Calculated properties

r2SCAN gives tetragonal Ho₅Co₂Bi in I4/mcm, tetragonal a C11 of 84.8 GPa, a C12 of 43.4 GPa, a C13 of 48.7 GPa, a C33 of 65.5 GPa, a C44 of 35.6 GPa and a C66 of 23.4 GPa.
r2SCAN+U gives MnMoO3(SeO3)·H2O in P-1 a F_vib including zero-point energy at 50 K of 109 meV/atom, a F_vib including zero-point energy at 100 K of 107 meV/atom, a F_vib including zero-point energy at 200 K of 97 meV/atom, a F_vib including zero-point energy at 298 K of 81 meV/atom, a F_vib including zero-point energy at 600 K of -1 meV/atom and a F_vib including zero-point energy at 1000 K of -160 meV/atom.
r2SCAN gives Nb3Ru in Pm-3n a superconducting gap Δ of 0.30 meV, a relative spread of the superconducting gap of 29 %, a London penetration length of 51 nm, a ξ of 190 nm, a phonon-enhanced Sommerfeld coefficient of 12 mJ/(K² mol of formula units) and a spin-summed Fermi-level DOS of 0.81 per eV per atom.
r2SCAN predicts that trigonal In₂GeF₆ in P3̄m1, trigonal has an electron DOS mass m_de of 0.83 mₑ, an effective conduction band density of states (300 K) of 1.9e+19 cm^-3, a ΔE to next CB of 1.62 eV, an effective mass of a hole (m*_h) of 3.2 mₑ, a m_h* (DOS) of 18 mₑ and a valence-band effective DOS at 300 K of 1.9e+21 cm^-3.
HSE06 gives tetragonal PdLi₈ in I4/mmm, tetragonal a calculated energy band gap of 0.0 eV.
r2SCAN+U predicts that monoclinic CaLa₂Cr₂Ti₂O₁₂ in C2, monoclinic has a pressure derivative of the band gap of 0.4 meV/GPa, a calculated bandgap volume deformation potential α_V of -0.07 eV, a volume dependence of the magnetic moment, ∂ln m/∂ln V of 0.54 and a hydrostatic bulk modulus of 193 GPa.
r2SCAN with HSE06 band edges gives fluorine incorporated on the oxygen sublattice in orthorhombic RbNa₂BO₃ in Pmmn, orthorhombic (2b site (0.25, 0.75, 0.96), under growth conditions most favorable to the defect) a formation energy with the Fermi level at midgap of 0.83 eV.
r2SCAN+SOC predicts that free carriers (electrons) in hexagonal LiBaAs in P6̄m2, hexagonal (remark: The undoped crystal's own electrons and holes change the coefficient by 10 μV/K or more up to 10¹⁸ per cm³ at 900 K, and the second set's often at heavier doping and lower temperature too. Those values hang on the gap, and on giving electrons and holes the same relaxation time. r2SCAN usually makes a gap too narrow. HSE06 gives these bands a gap of 1.20 eV) has a maximum S²σ/τ at 300 K of 29 ×10¹⁰ W/(m K² s), a maximum S²σ/τ at 600 K of 60 ×10¹⁰ W/(m K² s) and a maximum S²σ/τ at 900 K of 85 ×10¹⁰ W/(m K² s).
r2SCAN+rVV10 gives a 2D sheet of SnZnS₂ (2L, parallel orientation, S eclipsing S) an electronic DOS in a window of about ±0.2 eV centered on the Fermi energy of 0.239 states/eV per atom and a binding energy per unit area between the two layers of 0.350 J/m2.
r2SCAN+rVV10 gives PbS (100) on a GaAs (110) substrate an interface separation energy of 0.39 J/m2, a shortest nearest-neighbour distance across the interface of 2.39 Å and an interfacial dipole shift of -0.87 eV.
PBEsol gives TiPt8 in I4/mmm a lowest zone-center optical phonon frequency (negative if imaginary) of 96.09 1/cm.
r2SCAN gives non-crystalline 63Al₂O₃·27Li₂O·10B₂O₃ (remark: a learned potential made the glass) a low-frequency dielectric constant of 7.749.
r2SCAN predicts that Y2CoNi3Ga4 in P-4m2 has an Y 4d projected DOS at the Fermi level (states/eV per Y atom) of 0.74, a Co 3d projected DOS at the Fermi level (states/eV per Co atom) of 0.72, a Ni 3d projected DOS at the Fermi level (states/eV per Ni atom) of 0.54, a Ga 4s projected DOS at the Fermi level (states/eV per Ga atom) of 0.044 and a Ga 4p projected DOS at the Fermi level (states/eV per Ga atom) of 0.43.
HSE06 gives chlorine incorporated on the oxygen site in non-crystalline Sr₂₀Ti₂₀O₆₀ (at.%) (averaged over sites) (remark: this method missed its lab check; a learned potential made the glass) an E_vert(0→+1) referenced to the valence band maximum of 2.65 eV and a vertical transition level (0 → +1), depth below the conduction band minimum of 2.16 eV.
r2SCAN gives the hexagonal FGT (0001) surface in P6₃/mmc, hexagonal a work function Φ of 4.6 eV.
r2SCAN gives rhombohedral La₆NiIr₂Pt in R3, rhombohedral a (ρλ)_max (worst transport axis) of 31.5 ×10⁻¹⁶ Ω m².
r2SCAN predicts that the trigonal TiVInC (101̄1) surface in P3̄m1, trigonal (outermost layer half a plane of Ti, subsurface half a plane of C, In, V, half a plane of Ti and C) has an isotropic surface stress f (tensile positive) of 1.5 N/m.
r2SCAN predicts that tetragonal Nb₂RuIr in P4/mmm, tetragonal has a reflectance at a wavelength of 450 nm of 62 %, a reflectance at a wavelength of 550 nm of 61 %, a reflectance at a wavelength of 633 nm of 58 % and a reflectance at a wavelength of 650 nm of 57 %.
r2SCAN predicts that Sr6FeN5 in P63/mcm has a mean Sr Bader volume of 19.8 Å3, a mean Fe Bader volume of 19.1 Å3 and a mean N Bader volume of 21.8 Å3.
SevenNet-0 (machine-learned potential) predicts that MoNb6In in Pm-3 has a mean atomic volume of 18 Å³/atom.
r2SCAN+rVV10 predicts that C2/c Cu6Sn5(001) on P-43m Cu3VS4(110) has a shortest nearest-neighbour distance across the interface of 2.25 Å.
r2SCAN+U predicts that monoclinic LaVOS₂ in C2/m, monoclinic (remark: without LO-TO splitting) has an ω_max(Γ) of 553 1/cm.
As measured, Ti3SiC2 (P63/mmc) has a volume of 11.96 Å³/atom (diffraction). PBEsol predicts that titanium silicon carbide MAX phase has a mean atomic volume of 12 Å³/atom.
r2SCAN predicts that Ca3Pd in Cmcm has a bare intraband plasma frequency ħω_p of 2.87 eV, a lowest of the three principal unscreened plasma energies of 2.33 eV, a ħω of the lowest plasmon of 9.19 eV, a negative of the ratio of the real to the imaginary part of the permittivity at 633 nm of 1.4, a solar absorptance of an opaque sample of 31 % and a visible transmittance T_vis at a film thickness of 10 nm of 56 %.